Simulation summary

Rb2CsNbS4 (space group I-42m) by SG4 (remark: without LO-TO splitting) => highest zone-center phonon 424 cm⁻¹
Sr2PtAl3 (space group P63/mmc) by r²SCAN => interband ε2 (0.5 eV) 44, interband ε2 (0.75 eV) 32, interband ε2 (1 eV) 26, interband ε2 (1.25 eV) 20, interband ε2 (1.5 eV) 21, interband ε2 (2 eV) 17
4H-SiC, carbon monovacancy next to oxygen substituting for carbon (V_C–O_C) by HSE06 => transition level above valence band (+4/+2) 0.27 eV, transition level below conduction band (+4/+2) 2.87 eV, transition level above valence band (+2/+1) 1.29 eV, transition level below conduction band (+2/+1) 1.85 eV, transition level above valence band (+1/0) 1.69 eV, transition level below conduction band (+1/0) 1.45 eV
TiAlGe (space group Cmcm) by r²SCAN => unscreened plasma energy of free electrons 4.31 eV, least unscreened plasma energy over polarisations 3.49 eV, lowest plasmon 17.71 eV, sunlight absorbed by an opaque piece 45 %, daylight through a 10 nm film 17 %, width of hyperbolic range 0.00 eV
MoMnSb2 (space group P21/m) by PET-OMat, harmonic, on a structure that the potential relaxed and DFT didn't => lowest optical phonon at Γ (negative if imaginary) by a learned potential 89 cm⁻¹, highest phonon at Γ without the LO shift by a learned potential 227 cm⁻¹, lowest phonon among the waves that double the cell (negative if imaginary) by a learned potential 37 cm⁻¹, most imaginary phonon (negative, or 0 if there is none) by a learned potential 0 cm⁻¹, top of the phonon spectrum by a learned potential 230 cm⁻¹, mean phonon frequency by a learned potential 147 cm⁻¹
Sc2HfIr3 (space group P4/mmm) by r²SCAN => electrons per atom (filled shells, Sc 3d) 1.8, band centre from the Fermi level (filled shells, Sc 3d) -3.09 eV, electrons per atom (filled shells, Hf 5d) 3.0, band centre from the Fermi level (filled shells, Hf 5d) -3.91 eV, electrons per atom (filled shells, Ir 5d) 8.0, band centre from the Fermi level (filled shells, Ir 5d) -3.36 eV
I-42m Cu2CdSiTe4(001) on Pnma Sb2Se3(100) by r2SCAN+rVV10 => work of separation 0.291 J/m², shortest distance across 2.39 Å, interface dipole 0.299 eV
AgGa5Sn (space group P4/mmm) by r²SCAN => nearest neighbours (Ag–Ga) 2.88 Å, nearest neighbours (Ga–Ga) 2.88 Å, nearest neighbours (Ga–Sn) 2.95 Å
AgGaSe2 (space group Fdd2) by B3LYP => calculated band gap 1.62 eV; vs measured: AgGaSe2 (I-42d): band gap = 1.76 eV (single crystal, 295 K, optical absorption edge)
Rb2K3TcO6 (space group C2/m) by r²SCAN => distance to the next valence band 0.00 eV
Fr2PbF6 (space group P-3m1) by r²SCAN => electron mass (in the ab plane) 0.93 m_e, electron mass (along c) 0.97 m_e
BaZnIn2Sn (space group I4mm) by r²SCAN => interband ε2 (3 eV) 15, interband ε2 (5 eV) 4.4
Ti5S4Se6 (space group Cm), Cm-ordered, unlike-pair fraction 50% by rev-vdW-DF2 => density of states within about 0.4 eV of the Fermi level 0.337 states/eV per atom, energy relative to the C2/m order with 53% unlike pairs 0.787 meV/atom
Ba2ZnGe2OS6 (space group P-421m), (201) surface, ending in S over S, S and Ge by r²SCAN => outer atoms move out from slab middle (S) -0.10 Å
HfNbCAs (space group P-3m1) by r²SCAN => field gradient Vzz (Hf) 1.67 ×10²¹ V/m², field gradient's asymmetry (Hf) 0.00, quadrupole coupling size (Hf) 136 MHz, highest NQR line (Hf) 29.2 MHz, field gradient Vzz (Nb) -0.59 ×10²¹ V/m², field gradient's asymmetry (Nb) 0.00
Pd2AuZn3 (space group P4/mmm) by r²SCAN => mean Bader charge (Pd) -0.48 e, mean Bader charge (Au) -0.57 e, mean Bader charge (Zn) 0.51 e
(110) CaY2Pd surface (space group P4/mmm), 5.0 Å thick film by HSE06 => work function 2.85 eV
PtCuAl6 (space group P4/mmm) by rSCAN => calculated band gap 0.00 eV
LaCuZnGa2 (space group I-4m2) by HSE12+SOC => density of states within about 0.2 eV of the Fermi level 0.294 states/eV per atom
VNiRh2 (space group P4/mmm) by r²SCAN => colour CIELAB (L*) 88, colour CIELAB (a*) 0.00, colour CIELAB (b*) 1, colour CIELAB (C*) 1
AgIn2AsS2 (space group I-4m2), Sn on In's site by r2SCAN+rVV10 with HSE06 band edges => transition level above valence band (+1/0) 0.79 eV, transition level below conduction band (+1/0) 0.01 eV
Mg3PtAg (space group Cmcm) by r²SCAN => states at the Fermi level per eV per atom of its element (Pt 5d) 0.18, states at the Fermi level per eV per atom of its element (Ag 4d) 0.034
RbMg4P2As (space group P4/mmm), under uniaxial strain of +3.6% in the [100] direction, other dimensions fixed by PBEsol (remark: without LO-TO splitting) => highest zone-center phonon 347 cm⁻¹
MgRhSn2 (space group Cmcm) by r²SCAN => mean Bader charge (Mg) 1.56 e, mean Bader charge (Rh) -1.52 e, mean Bader charge (Sn) -0.02 e
MgIn5 (space group P4/mmm) by r²SCAN => width of hyperbolic range 0.00 eV, mean interband ε2 from 800 to 2500 nm 82
Ca4Ta2O9 (space group P-3c1) by r²SCAN => calculated least direct gap with spin-orbit coupling 5.03 eV
C10H8AgN3O2 (space group P2/c) by r2SCAN + spin-orbit coupling (remark: The undoped crystal's own electrons and holes change the coefficient by 10 μV/K or more up to 10¹⁹ per cm³ at 900 K, and the second set's often at heavier doping and lower temperature too. Those values hang on the gap, and on giving electrons and holes the same relaxation time. r2SCAN usually makes a gap too narrow. HSE06 gives these bands a gap of 2.16 eV) => undoped conductivity over relaxation time (best conducting, 600 K) 0.0010 ×10¹⁸ per Ω m s, undoped conductivity over relaxation time (best conducting, 900 K) 0.047 ×10¹⁸ per Ω m s, undoped conductivity over relaxation time (second, 600 K) 0.00033 ×10¹⁸ per Ω m s, undoped conductivity over relaxation time (third, 600 K) 8.6e-05 ×10¹⁸ per Ω m s, undoped conductivity over relaxation time (third, 900 K) 0.0039 ×10¹⁸ per Ω m s
CaTaIr2Al (space group I-4m2) by r²SCAN => resistivity rise at 300 K 0.35 % per K, resistivity at 77 K 8.1 μΩ cm, resistivity of 8nm wire along best of three axes at 300 K 50 μΩ cm, current weighted mean free path at 300 K 3.7 nm, Drude lifetime at 300 K 8.3 fs, electronic thermal conductivity by Wiedemann Franz at 300 K 17 W/(m K)
C20H36N6NiS2 (space group P-1) by r2SCAN+rVV10 => electrons per atom (filled shells, C 2p) 2.8, band centre from the valence band top (filled shells, C 2p) -5.05 eV, electrons per atom (filled shells, S 3p) 4.4, band centre from the valence band top (filled shells, S 3p) -1.44 eV
PtAlNbO6 (space group P21212) by r²SCAN => formation energy -2.23 eV per atom
Mg3BN3 (space group P4/mmm), Si on B's site, in the growth that favours it most by r2SCAN with HSE06 band edges (remark: further charges may be stable) => formation energy with Fermi level at valence band top (charge -1) 3.43 eV, formation energy with Fermi level at valence band top (charge -2) 4.51 eV, formation energy with Fermi level at valence band top (charge -3) 6.34 eV
Na3Mg2BiO6 (space group C2/m) by HSE06 => calculated band gap 3.71 eV